Simulation summary

| compound | space group | system | theory | remark | result | measured |
|---|---|---|---|---|---|---|
| CoSb2-type P₂Rh | - | 300 K | r²SCAN | - | 50% thermal conductivity accumulation frequency 96 cm^-1; 90% thermal conductivity accumulation frequency 189 cm^-1 | - |
| O₅SrZr₂ | Cmcm, no. 63 | - | r²SCAN | - | net magnetization 0.0 μB per atom | - |
| RuP2O7 | P-1 | at 300 K | r²SCAN | - | κL along a 10 W/(m·K); lattice thermal conductivity along the b axis 8.5 W/(m·K); lattice thermal conductivity κl in the c direction 7.1 W/(m·K) | - |
| BaO₁₇Si₅Y₄ | P2₁/m, no. 11 | Al(Si) center, 2e site (0.06, 0.25, 0.78) | r2SCAN with HSE06 band edges | further charges may be stable | zero-phonon line (ZPL) for electron capture at q = 0 5.26 eV; structural relaxation energy after a defect of charge 0 captures an electron 1.35 eV; ⟨ħω⟩ (e⁻ capture, initial q = 0) 67 meV; HR factor S, lower limit (e⁻ capture, charge state 0) 20.2; classical nonradiative multiphonon (NMP) barrier for electron capture in charge state 0 2.81 eV; emission peak energy for radiative electron capture in charge state 0 3.90 eV | - |
| Cs₃F₇Nb | Cm, no. 8 | - | r2SCAN shifted to the HSE06 gap | - | refractive index n (λ → ∞) 1.50; electronic part of the relative permittivity (εel) 2.25; index of refraction at 589 nm 1.51; Δn(λ → ∞) 0.008; birefringence at a wavelength of 589 nm 0.011; direct absorption edge (α = 1 μm⁻¹) 7.40 eV | - |
| HfIr₂Pt | P4/mmm, no. 123 | - | r²SCAN | - | shear modulus 171 GPa; modulus of elasticity in tension 428 GPa; Poisson ratio 0.25; ρ 20.3 g cm⁻³; bulk modulus 287 GPa; elastic anisotropy (universal index) 0.30 | - |
| I₆K₂LaRb | R3, no. 146 | - | r2SCAN+rVV10 | - | closest La–I contact distance 3.18 angstrom; closest K–I contact distance 3.43 angstrom; closest Rb–I contact distance 3.54 angstrom | - |
| C4H7KO6 | Cc | - | HSE | - | electronic part of the relative permittivity (εel) 2.29; index of refraction 1.51; birefringence 0.078; R (below Eg) 0.042; optical polarizability 12.4 Å³ per formula unit | - |
| I₂La₂Pb | R-3m, no. 166 | - | HSE06+D3 | - | cell volume per atom 41 A^3/atom | - |
| orthorhombic Zr₃AlN (001)/rhombohedral Ni₃Se₂ (01-12) interface | - | - | r2SCAN+rVV10 | - | work per unit area to separate the interface into two free surfaces 3.09 J m-2; minimum distance across the interface d_min 2.34 angstrom; Φ(Zr₃AlN) − Φ(Ni₃Se₂) -1.02 eV | - |
| BaCuDyTe₃ | Cmcm, no. 63 | - | r2SCAN+rVV10 | 4f levels left out | energy above the convex hull 0.0 meV atom⁻¹; ρ 6.72 g cm⁻³; E_form (SOC) -1.465 eV atom⁻¹ | - |
| ScZrAl | P4/nmm | - | r²SCAN | - | interband imaginary permittivity ε″ at 0.5 eV 75; interband imaginary permittivity ε″ at 0.75 eV 49; interband imaginary permittivity ε″ at 1 eV 38; interband imaginary permittivity ε″ at 1.25 eV 31; interband imaginary permittivity ε″ at 1.5 eV 24; interband imaginary permittivity ε″ at 2 eV 19 | - |
| wurtz-stannite Ag₂CdGeS₄ | - | temperature: 600, bands: hse06, carriers: electrons, doping: 19 | r2SCAN's bands fitted to HSE06's (with spin-orbit coupling) | - | Eg used (HSE06+SOC) 1.77 eV | - |
| Cl₂Cs₂NpS₂ | I4/mmm, no. 139 | - | r2SCAN+rVV10 | - | energy above the convex hull 53 meV atom⁻¹; cohesive energy 4.26 eV atom⁻¹; ρ 4.41 g cm⁻³; E_form (SOC) -2.075 eV atom⁻¹ | - |
| F₆NiSnZn | P312, no. 149 | - | r2SCAN+U and HSE06 | - | peak electromechanical coupling k² of the shear thickness mode 4.1 %; largest effective e31 of a substrate-clamped film 0.62 C m⁻²; max. energy harvesting FoM 2.6 GPa | - |
| C₂ScTa | R-3m, no. 166 | - | r²SCAN | - | E_form -0.8 eV atom⁻¹ | - |
| double perovskite Ba₂MnO₆W | Fm-3m, no. 225 | - | r2SCAN+U | - | maximum phonon wavenumber 815 cm^-1; first moment of the normalized phonon density of states 293 cm^-1; Debye temperature from the first moment of the phonon density of states 562 K; largest phonon band gap 96 cm^-1; zero-point energy 54.5 meV atom⁻¹; cv at 298 K 0.336 kJ/(kg K) | - |
| chalcopyrite CuInS₂ | I-42d, no. 122 | under biaxial strain of -3% in the (100) plane | GGA-PBEsol | without LO-TO splitting | highest phonon wavenumber at q = 0 (without LO–TO splitting) 327 cm^-1 | unstrained CuInS2 (I-42d): highest zone-centre phonon 328 cm⁻¹ (infrared spectroscopy) |
| Ag₃La₄Zn₂ | P-3m1, no. 164 | - | r²SCAN | - | shear modulus 17.1 GPa; modulus of elasticity in tension 46.4 GPa; Poisson ratio 0.36; ρ 7.29 g cm⁻³; bulk modulus 54.4 GPa; elastic anisotropy (universal index) 0.95 | - |
| Cd₄Te₅Zn | R3m, no. 160 | In(Cd) center, 3a site at x = 0, y = 0, z = 0.2, growth conditions giving the lowest defect formation energy | r2SCAN+rVV10 with HSE06 band edges | - | defect formation energy at mid-gap 0.02 eV | - |
| O₂Sc₅ | C2/c, no. 15 | - | r²SCAN | - | bulk modulus 102 GPa | - |
| FeP₂Zr₆ | P-62m, no. 189 | - | r2SCAN + spin-orbit coupling | - | magneto-crystalline anisotropy energy density K_MCA 0.17 MJ/m³; MCA energy 0.18 meV per magnetic atom | - |
| C2/m SrBi2O4(100) on Pnma GeSe(001) | - | - | r2SCAN+rVV10 with HSE06 band edges | - | VBM of SrBi₂O₄ relative to GeSe -0.83 eV; CBM of SrBi₂O₄ relative to GeSe 1.37 eV | - |
| Br₂S₂ | Aea2, no. 41 | - | r2SCAN+D4 | - | E_form -0.1 eV atom⁻¹ | - |
| Co₃Ni₄Zr₂ | Fmmm, no. 69 | - | r²SCAN | - | net magnetization 0.5 μB per atom | - |
| monoclinic NbAs₂ (001)/rhombohedral Ba₃P₂O₈ (0001) interface | - | - | r2SCAN+rVV10 | - | minimum distance across the interface d_min 2.27 angstrom; interfacial dipole 3.73 eV | - |
| AlFeHfIr | F-43m, no. 216 | keeping the HfFeIrIn lattice | MACE-MPA-0 (machine-learned potential) | - | lowest q = 0 optical phonon frequency ν_opt (minus sign if imaginary) 120.1 cm^-1 | - |
| GaRh₂SiSr | P4/nmm, no. 129 | - | r²SCAN | - | Sr 4d PDOS at EF (states/eV/Sr atom) 0.32; Rh 4d PDOS at EF (states/eV/Rh atom) 0.35; Ga 4s PDOS at EF (states/eV/Ga atom) 0.065; Ga 4p PDOS at EF (states/eV/Ga atom) 0.42; Si 3p PDOS at EF (states/eV/Si atom) 0.27 | - |
| AgGe₂In₃La₃ | P-62m, no. 189 | - | r²SCAN | metallic, and in good metals electrons carry most of the heat | ratio of bulk to shear moduli (K/G) 2.08; longitudinal speed of sound 3.84 km/s; transverse speed of sound 2.08 km/s; vm 2.32 km/s; TD 235 K; minimum lattice thermal conductivity 0.51 W/(m·K) | - |
| NiPSn | P2₁/c, no. 14 | - | r²SCAN | - | closest Ni–P contact distance 2.24 angstrom; closest Sn–P contact distance 2.59 angstrom | - |
| BaCaF₂ | R-3m, no. 166 | - | PET-MAD-S 1.6 (machine-learned potential) | - | E_form -3.1 eV atom⁻¹ | - |
| CaIrMgSn | Cmc2₁, no. 36 | - | r²SCAN | - | bare Drude plasma energy 3.83 eV; lowest of the three principal unscreened plasma energies 1.64 eV; lowest plasmon energy 13.33 eV; plasmonic quality factor −ε1/ε2 at 633 nm 0.26; fraction of incident sunlight absorbed by an opaque specimen 44 %; visible transmittance T_vis at a film thickness of 10 nm 40 % | - |